Computed values

compound; symmetry; case; theory; remark; total magnetic moment per atom [Bohr magnetons per atom]; expt.
Fe3Mn3NiPd; C2/m, No. 12; -; r²SCAN; -; 2.45; -
HfAl; P4/mmm; -; r²SCAN; -; 0.00; -
Ca2FeMoO6; I4/m, No. 87; in the unit cell of Sr2FeMoO6; HSE; doubtful; 0.40; unstrained Ca2FeMoO6 (monoclinic double perovskite, P21/c): saturation moment per atom = 0.37 μB (ceramic, SQUID magnetometry)
CrPd6Au2; C2/m; -; SOGGA; not the ground state; 0.36; -
Co2H4Zr; Fd-3m, No. 227; -; r²SCAN; -; 0.29; -
LiZn3Sc2S6; R3m; -; r²SCAN+rVV10; -; 0.00; -
AsCV2 MAX phase; -; -; AM05; -; 0.00; -
Na2Ag2PuSe4; C2/m; -; r²SCAN; -; 0.00; -
Au2In3K; P6/mmm, No. 191; -; GGA-PBEsol; -; 0.00; -
CuFe5N4; P1, No. 1; -; r²SCAN; -; 0.00; -
Hf3SSe2; P4/mmm, No. 123; -; r²SCAN; -; 0.17; -
Rh6NiAl5; Cmmm; -; DFT-LDA; -; 0.06; -